Q: What does r2SCAN+rVV10 give for Rb7Ag3W2O8 (space group Cm)?
A: The volume is 28.7 Å³/atom.

Task: estimate the r2SCAN+rVV10 result for tetragonal UOI4 (space group I4/m).
Answer: share of O p in the valence edge 2 %

Q: What does r2SCAN+rVV10 give for tetragonal LuZrTcZn (space group P4mm)?
A: The formation energy is -0.35 eV/atom.

Q: What does PBE give for orthorhombic Ba5In4Te4S7 (space group Imm2)?
A: The formation energy is -1.32 eV/atom.

Task: estimate the PBEsol result for orthorhombic Ag6LiInS4 (space group I222).
Answer: mean distance from In to its 4 nearest neighbours 2.966 Å

Q: What does vdW-DF-cx give for hexagonal Pd2AgSn (space group P-6m2)?
A: The formation energy is -0.15 eV/atom.

Task: estimate the r²SCAN result for tetragonal Sc2Rh5PdB2 (space group P4/mmm).
Answer: density 8.79 g/cm³, energy above competing phases 7 meV/atom and states at Fermi level 0.51 per eV per atom

Task: estimate the EAM (force field) result for tetragonal CoNiCu2 (space group I-4m2).
Answer: lowest optical phonon at the zone centre (negative if imaginary) 192.2 cm⁻¹

Task: estimate the r2SCAN+rVV10 result for monoclinic KNaPd2S4 (space group C2/m).
Answer: volume 20.7 Å³/atom

Q: What does PBEsol give for alpha-aluminum trihydride?
A: The lattice constant a is 4.314 Å, the lattice constant c is 11.76 Å, the density is 1.577 g/cm³, the mean distance to the nearest neighbour is 1.725 Å and the shortest distance between two atoms is 1.725 Å.
Experimentally, AlH3 (R-3c) has a = 4.449, c = 11.804 Å (powder) and a density of 1.477 g/cm³ (α).

Task: estimate the PBE+D3(BJ) result for 2H-stannic sulfide (+1% biaxial strain in the (0001) plane).
Answer: bulk modulus 34 GPa
In the lab, unstrained SnS2 (P-3m1) shows a bulk modulus of 27.9 GPa.

Q: What does r2SCAN+rVV10 give for tetragonal yttrium oxide bromide (YOBr) (space group P4/nmm)?
A: The static dielectric constant is 12.2.

Task: estimate the r²SCAN result for Sr6MgH12Br2 (space group P-3).
Answer: formation energy -0.88 eV/atom

Q: What does PBE give for cubic Cu4I3Cl (space group P-43m)?
A: The theoretical band gap is 0.86 eV.

Q: What does PBEsol+DMFT at 600 K give for monoclinic chromous bromide (CrBr2) (space group C2/m) (double counting: following, kelvin: 600)?
A: The magnetic ions' share of the states at the poorer edge of the gap by DMFT, taken as 0 if there is no gap or a wide band sets it is 71 % and the mean lasting moment of the Cr atoms by DMFT is 4.0 μB.

Task: estimate the r2SCAN+U result for tetragonal Ba3CoO5 (space group I4/mcm).
Answer: net magnetic moment 0.00 μB/atom

Q: What does PBEsol give for cubic LaIn3 (space group Pm-3m)?
A: The volume is 26.0 Å³/atom.

Task: estimate the r²SCAN result for B1 magnesium monosulfide (+3% uniaxial strain along [001], other dimensions held).
Answer: energy relative to the unstrained cell 6.660 meV/atom and uniaxial stress, positive in tension 3.803 GPa

Task: estimate the r²SCAN result for hexagonal OsZn (space group P-6m2).
Answer: largest atomic moment 0.28 μB, magnetisation 0.00 T, size of the spin polarisation at Fermi level 0.0 % and lead of parallel spins over the best other order -2.3 meV per magnetic atom

Task: estimate the r²SCAN result for cubic MgNi3 (space group Pm-3m).
Answer: density 7.09 g/cm³, energy above competing phases 98 meV/atom, cohesive energy 3.94 eV/atom and states at Fermi level 0.71 per eV per atom

Q: What does r²SCAN give for tetragonal titanium disilicide (TiSi2) (space group I4/mmm)?
A: The volume is 14.1 Å³/atom.
Experiment gives TiSi2 (Fddd) a volume of 14.14 Å³/atom (diffraction).

Q: What does PBE give for AlB2-type HfB2 (space group P6/mmm)?
A: The formation energy is -1.01 eV/atom.
Experiment gives it a formation enthalpy of -336.6 kJ/mol (hexagonal, 298 K).

Q: What does GFN1-xTB (tight binding) give for SnGe (space group P63/mmc) (remark: doubtful: it relaxed to a cell whose proportions differ from the given one's by over 8%)?
A: The shear modulus (Hill average) is 30.38 GPa, the Young's modulus (Hill average) is 82.61 GPa, the energy relative to the P-3m1 structure is -239.8 meV/atom, the Poisson's ratio (Hill average) is 0.360, the longitudinal speed of sound in a polycrystal is 4.315 km/s and the transverse speed of sound in a polycrystal is 2.020 km/s.

Task: estimate the r2SCAN+rVV10 result for orthorhombic cesium metaniobate (CsNbO3) (space group Amm2).
Answer: density 5.38 g/cm³, energy above competing phases 120 meV/atom and cohesive energy 5.87 eV/atom